DFT results

r2SCAN run on O6Sr2VY [C2/m] (remark: has imaginary modes; without LO-TO splitting) finished: highest Γ-point phonon frequency = 788 cm⁻¹
r2SCAN run on O5Sc2Sr2 [P4/mmm] (remark: without LO-TO splitting) finished: highest Γ-point phonon frequency = 778 cm⁻¹
PBEsol run on scheelite strontium tungsten oxide, under uniaxial strain of -1.6% in the [110] direction (remark: without LO-TO splitting) finished: highest Γ-point phonon frequency = 917 cm⁻¹ [experimental value: unstrained SrWO4 (I41/a): highest zone-centre phonon 921 cm⁻¹ (room-temperature Raman scattering)]
r2SCAN+rVV10 run on chromium antimony trisulfide [Pnma] (remark: without LO-TO splitting) finished: highest Γ-point phonon frequency = 360 cm⁻¹
r2SCAN+U run on beta-calcium chromite (remark: without LO-TO splitting) finished: highest Γ-point phonon frequency = 699 cm⁻¹
HSE06 run on GaMnO3 [P6_3/mmc] (remark: doubtful: the run may have ended in a false, metastable or unconverged electronic or spin state; without LO-TO splitting) finished: highest Γ-point phonon frequency = 1415 cm⁻¹
PET-OMat-S (machine-learned potential) run on AsMnOSi [Pmma] (remark: not the ground state; doubtful: it relaxed to a cell whose proportions differ from the given one's by over 8%; without LO-TO splitting) finished: highest Γ-point phonon frequency = 394 cm⁻¹
PBEsol run on LiInTe2 [P-3m1] (remark: without LO-TO splitting) finished: highest Γ-point phonon frequency = 249 cm⁻¹